First-principles data

Crystal; Space group; Case; Theory; Remark; Result; expt.
In3S4; Fd-3m; -; DFT (r2SCAN); -; "per-axis rms displacement of In atoms from equilibrium at 298 K 0.131 Å; per-axis rms displacement of S atoms from equilibrium at 298 K 0.127 Å"; -
monoclinic MgCa2Li4Si2N6; C2/m; -; hybrid DFT (HSE06); -; calculated Eg^dir 4.63 eV; -
monoclinic yttrium oxyfluoride; P2_1/c; -; DFT (r2SCAN); -; "per-axis rms displacement of Y atoms from equilibrium at 298 K 0.063 Å; per-axis rms displacement of O atoms from equilibrium at 298 K 0.074 Å; per-axis rms displacement of F atoms from equilibrium at 298 K 0.113 Å"; -
SnxHf1−xO2 (x = 0.929); P4_2/mnm; disordered solid solution; hybrid DFT (HSE06); -; calculated electronic band gap 3.06 eV; -
ScAlWO6; P-31c; -; MACE-MPA-0 (machine-learned potential); -; B0 162 GPa; -
monoclinic calcium magnesium tin chloride (Ca2MgSnCl8); P2/m; -; r2SCAN+rVV10; -; "energy above hull (E_hull) 39 meV atom⁻¹; atomisation energy per atom 3.91 eV/atom; mass density 2.66 g cm⁻³; formation energy per atom including spin-orbit coupling -2.224 eV/atom"; -
orthorhombic GaCd2SbS2; Cmc2_1; -; hybrid DFT (HSE06); -; calculated electronic band gap 0.83 eV; -
CeFeGe3; I4mm; at 7.5 GPa; hybrid DFT (HSE06); -; V/N 16.6 Å³/atom; -
triclinic ordered Ga1.5Al0.5O3; P-1; p-type carriers; r2SCAN + spin-orbit coupling; -; "Seebeck coefficient at room temperature and a carrier concentration of 1e+18 cm⁻³ 738 μV/K; Seebeck coefficient at room temperature and a carrier concentration of 1e+19 cm⁻³ 540 μV/K; Seebeck coefficient at room temperature and a carrier concentration of 1e+20 cm⁻³ 344 μV/K; Seebeck coefficient at room temperature and a carrier concentration of 1e+21 cm⁻³ 159 μV/K"; -
orthorhombic EuBrCl; Pnma; -; r2SCAN+rVV10; -; B0 43 GPa; -
hcp rubidium; -; -; DFT (LDA); -; V/N 78.2 Å³/atom; Rb (Im-3m): volume 87.10 Å³/atom (5 K, diffraction)
rhombohedral potassium hexahydroxoplumbate(IV); R-3; chlorine substituting for oxygen (Cl_{O}), assuming phase equilibrium with the bulk decomposition products; r2SCAN with HSE06 band edges; -; "E_f(q = +1, EF = E_VBM) -0.94 eV; E_f(q = -1, EF = E_VBM) 5.43 eV"; -
hexagonal Ti-Mn compound TiMn2; P6_3/mmc; -; DFT (r2SCAN); -; "√⟨u_c²⟩ of Ti at 298 K 0.066 Å; rms displacement of Ti perpendicular to c at 298 K 0.069 Å; √⟨u_c²⟩ of Mn at 298 K 0.073 Å; rms displacement of Mn perpendicular to c at 298 K 0.064 Å"; -
trigonal barium strontium sulfide (Ba2SrS3); P-3m1; T/K = 600; r2SCAN+rVV10; -; "lattice thermal conductivity along the a axis within a single 100 nm grain 1.7 W m-1 K-1; b-axis lattice thermal conductivity of a single 100 nm grain 1.7 W m-1 K-1; lattice thermal conductivity along the c axis within a single 100 nm grain 1.6 W m-1 K-1"; -
monoclinic CrSbP2O8; P2_1/m; -; r2SCAN+U; -; "electron occupation of the 3p subshell per phosphorus atom 1.1; mean energy of the filled phosphorus 3p states measured from the valence band edge -5.62 eV; electron occupation of the 2p subshell per oxygen atom 5.0; mean energy of the filled oxygen 2p states measured from the valence band edge -3.50 eV"; -
tetragonal Dy-Ga compound Dy5Ga3; I4/mcm; -; DFT (r2SCAN); -; "total magnetization excluding 4f moments 0.65 μB per formula unit; non-4f contribution to the magnetisation 0.037 T; percent spin polarization at the Fermi level excluding 4f moments -10"; -
hexagonal YHBrI; P6_3mc; -1% axial strain in the [0001] direction; r2SCAN+D3(BJ); -; lowest q = 0 optical phonon frequency ν_opt (minus sign if imaginary) 18.30 cm^-1; -
rhombohedral Cd2SrTeO6; R-3; -; r2SCAN+D4; without LO-TO splitting; highest Γ-point phonon frequency 723 cm^-1; -
orthorhombic yttrium gallium oxide (Y3GaO6); Cmc2_1; 10 GPa; DFT (r2SCAN); doubtful; hole eff. mass (directional harmonic avg.) 1.849 m0; -
rhombohedral silver thallium selenide (AgTlSe2); R-3m; -; hybrid DFT (HSE06); -; calculated electronic band gap 0.00 eV; AgTlSe2 (phase not stated): band gap 0.72 eV
ZnSiN2; P3m1; -; MACE-MPA-0 (machine-learned potential); -; lowest q = 0 optical phonon frequency ν_opt (minus sign if imaginary) 162.0 cm^-1; -
hexagonal sodium tin phosphide (NaSnP); P6_3mc; -; r2SCAN + spin-orbit coupling; The undoped crystal's own electrons and holes change the coefficient by 10 μV/K or more up to 10¹⁹ per cm³ at 900 K, and the second set's often at heavier doping and lower temperature too. Those values hang on the gap, and on giving electrons and holes the same relaxation time. r2SCAN usually makes a gap too narrow. HSE06 gives these bands a gap of 1.04 eV; "intrinsic σ/τ at 600 K 0.0048 ×10¹⁸ per Ω m s; intrinsic σ/τ at 900 K 0.12 ×10¹⁸ per Ω m s"; -
monoclinic HgCu2GeTe2Se2; C2; -; HSE06 + spin-orbit coupling; -; "carrier concentration n = p in the undoped material at room temperature 2.1e+15 cm⁻³; carrier concentration n = p in the undoped material at 600 K 2.6e+17 cm⁻³; carrier concentration n = p in the undoped material at 900 K 2.2e+18 cm⁻³"; -
triclinic C28H28Br2N2O12; P-1; -; r2SCAN+rVV10; -; "energy above hull (E_hull) 202 meV atom⁻¹; atomisation energy per atom 4.96 eV/atom; mass density 1.77 g cm⁻³"; -